Computed values

r2SCAN+rVV10 predicts that C38H8F20Mo2N2O8 [P-1] has a 2p orbital population per C atom (occupied states) of 2.2, a DOS-weighted average of E − E_VBM over occupied C 2p states of -6.78 eV, a 2p orbital population per O atom (occupied states) of 4.6, a DOS-weighted average of E − E_VBM over occupied O 2p states of -5.58 eV, a 2p orbital population per F atom (occupied states) of 5.0 and a DOS-weighted average of E − E_VBM over occupied F 2p states of -7.68 eV.

r2SCAN+rVV10 gives Tb2In3Sn3 [Pmmm] a D_calc of 8.53 g/cm³, a signed distance to the hull of all other phases (positive above) of 18 meV/atom and a total DOS at the Fermi energy of 0.41 per eV per atom.

rVV10 gives C5H13O3P [P21/c] (at 2 gigapascals) a volume of 7.8 Å³ per atom. When C5H13O3P (P21/c) at ambient pressure is measured, the volume is 8.98 Å³/atom (100 K, diffraction).

r²SCAN predicts that MgPd2In [P4/mmm] has a modulus of the palladium nuclear quadrupole coupling e²Qq/h of 18.2 MHz, a Pd NQR frequency ν_NQR (highest line) of 5.46 MHz, a zz component of the In electric-field-gradient tensor in its principal axis system of -2.69 ×10²¹ V/m², a quadrupole asymmetry parameter for indium of 0.00, a modulus of the indium nuclear quadrupole coupling e²Qq/h of 50.2 MHz and an In NQR frequency ν_NQR (highest line) of 8.37 MHz.